Simulation summary

Formula, Space group, Case, Method, Remark, Result, measured
CoPd2Ag, R-3m, -, r²SCAN, -, perceptual lightness L* 81; CIE a* 1; b* value 1; CIELAB chroma C* 2, -
FeNa4O3, "Cc, monoclinic", "neutral missing oxygen atom (site 1 of 3), supercell size: 32 atoms, reference: pure elements", HSE, doubtful: it includes the strain energy of another functional's geometry, E_f 4.88 eV, -
manganocolumbite (MnNb2O6), -, -, GGA-PBEsol, -, cell volume per atom 11.4 Å^3/atom, volume 11.73 Å³/atom (diffraction)
Al3Ni2Th, "P6/mmm, hexagonal", -, r²SCAN, "metallic, and in good metals electrons carry most of the heat", "Pugh's ratio B/G 1.57; P-wave velocity V_P 5.79 km/s; transverse sound velocity 3.39 km/s; average speed of sound 3.76 km/s; Debye temperature θ_D 441 K; κ_ph,min 1.1 W/m-K", "Debye temperature 566.6 K (Haucke compound, polycrystal, calorimetric, under 2% second phase, low-temperature calorimetry)"
KNaYCl5, C2/c, -, r2SCAN+rVV10, -, cell volume per atom 29.7 Å^3/atom, -
AuCl4K, "P2_1/c, monoclinic", hole-type charge carriers, r2SCAN + spin-orbit coupling, "The undoped crystal's own electrons and holes change the coefficient by 10 μV/K or more up to 10¹⁸ per cm³ at 900 K, and the second set's often at heavier doping and lower temperature too. Those values hang on the gap, and on giving electrons and holes the same relaxation time. r2SCAN usually makes a gap too narrow. HSE06 gives these bands a gap of 2.59 eV; The holes are so heavy that they may hop rather than move in bands, which the calculation assumes", peak thermoelectric power factor per relaxation time at room temperature 4.8 ×10¹⁰ W/(m K² s); peak thermoelectric power factor per relaxation time at 600 K 5.5 ×10¹⁰ W/(m K² s); peak thermoelectric power factor per relaxation time at 900 K 6.2 ×10¹⁰ W/(m K² s), -
HfPt6Al, P4/mmm, -, r²SCAN, -, calculated E_g 0.00 eV, -
chalcopyrite-ordered As2GaIn, -, conduction-band electrons, r2SCAN + spin-orbit coupling, "The undoped crystal's own electrons and holes change the coefficient by 10 μV/K or more up to 10¹⁸ per cm³ at 900 K, and the second set's often at heavier doping and lower temperature too. Those values hang on the gap, and on giving electrons and holes the same relaxation time. r2SCAN usually makes a gap too narrow. HSE06 gives these bands a gap of 0.80 eV", peak thermoelectric power factor per relaxation time at room temperature 0.67 ×10¹⁰ W/(m K² s); peak thermoelectric power factor per relaxation time at 600 K 2.3 ×10¹⁰ W/(m K² s); peak thermoelectric power factor per relaxation time at 900 K 6.7 ×10¹⁰ W/(m K² s), -
GeO4Zr, "Cmmm, orthorhombic", -, GGA-PBEsol, -, total (electronic + ionic) dielectric constant 24.7, -
Cu2Pd3Ti2, "C2/m, monoclinic", -, r²SCAN, -, average interband ε₂ between 800 and 2500 nm 36, -
AgBa2MoO6(001) surface, "C2/m, monoclinic", half a layer of Ag termination above O, r²SCAN, -, outward relaxation of surface Ag atoms relative to the slab center -0.10 Å, -
B4Nb3V, "Pc, monoclinic", -, GAM, -, electronic density of states near the Fermi level (within about 0.4 eV) 0.304 states/eV per atom, -